* CuMg2SbS4 (R3m): a learned potential, harmonic, on a structure that the potential relaxed and DFT didn't first phononic band gap edge ratio from a machine-learned interatomic potential (upper/lower, 1 when there is no gap) 1, zero-point energy from a machine-learned potential 35.0 meV/atom, harmonic lattice entropy at 298 K from ML force field phonons 252.0 J/(mol K)
* full-Heusler LiRhGa2: PBEsol with the coupling to phonons electronic specific heat coefficient γ 6.08 mJ/(mol K²); vs measured: Sommerfeld coefficient 4.72 mJ/(mol K²)
* LuAgTe2 (P-421m, no. 113): a learned potential, harmonic, on a structure that the potential relaxed and DFT didn't first phononic band gap edge ratio from a machine-learned interatomic potential (upper/lower, 1 when there is no gap) 1, zero-point energy from a machine-learned potential 17.9 meV/atom, harmonic lattice entropy at 298 K from ML force field phonons 188.8 J/(mol K)
* ThSbN (P4/nmm): PBEsol, harmonic top-to-bottom frequency ratio of the lowest-lying gap in the PBEsol phonon spectrum (1 when there is no gap) 1.68, zero-point vibrational energy calculated with PBEsol 40.2 meV/atom, vibrational entropy at 298 K (PBEsol) 97.2 J/(mol K)
* NaTi2CO2 (P-3m1, no. 164): PET-MAD, harmonic (on a structure that the potential relaxed and DFT didn't) first phononic band gap edge ratio from a machine-learned interatomic potential (upper/lower, 1 when there is no gap) 1, zero-point energy from a machine-learned potential 68.2 meV/atom, harmonic lattice entropy at 298 K from ML force field phonons 96.6 J/(mol K), lattice specific heat C_v at 298 K (harmonic phonons, ML potential) 114.6 J/(mol K)
* AlMoO4 (C2/m, no. 12): r2SCAN+D4, harmonic ω_upper/ω_lower of the lowest phonon gap (r2SCAN, 1 if none) 1, ZPVE (r²SCAN) 83.6 meV/atom, entropy of lattice vibrations at 298 K at the r2SCAN level 79.2 J/(mol K), C_V(298 K) from r2SCAN harmonic phonons 102.0 J/(mol K)
* Li2HfTeO6 (R3, no. 146): PBEsol, quasi-harmonic to first order, at constant pressure, with the electrons' part, if any PBEsol specific heat at constant pressure at room temperature 191 J/(mol K)
* Ir2ZnAl (Fm-3m, no. 225), element: Zn: PBEsol, harmonic, at constant volume constant-volume heat capacity at 298 K (PBEsol, harmonic approximation) 91.6 J/(mol K)
* SrPt3As (P4mm, no. 99): PET-OMAD, harmonic, at constant volume, on a structure that the potential relaxed and DFT didn't lattice specific heat C_v at 298 K (harmonic phonons, ML potential) 120.0 J/(mol K)
* Co2ScSi2 (I4/mmm): DFT-PBEsol lowest zone-centre optic mode frequency (negative when imaginary) 196.8 cm-1, mean coefficient of linear thermal expansion at room temperature 7.952 ppm/K, average Grüneisen parameter at room temperature 1.517, C_p at room temperature 108.70 J/(mol K), entropy at 298.15 K 111.25 J/(mol K)
* sodium germanate (Na2GeO3) (Cmc21, no. 36), element: Na: a learned potential, harmonic, on a structure that the potential relaxed and DFT didn't first phononic band gap edge ratio from a machine-learned interatomic potential (upper/lower, 1 when there is no gap) 1.06, zero-point energy from a machine-learned potential 64.5 meV/atom, harmonic lattice entropy at 298 K from ML force field phonons 125.4 J/(mol K), MLIP-predicted mean sodium phonon frequency 208 cm-1, rms displacement of Na along one axis at 298 K from a machine-learned potential 0.110 Å
* Os2VAl (Fm-3m): PBEsol, harmonic top-to-bottom frequency ratio of the lowest-lying gap in the PBEsol phonon spectrum (1 when there is no gap) 1.05, zero-point vibrational energy calculated with PBEsol 40.8 meV/atom, vibrational entropy at 298 K (PBEsol) 109.2 J/(mol K), constant-volume heat capacity at 298 K (PBEsol, harmonic approximation) 89.6 J/(mol K)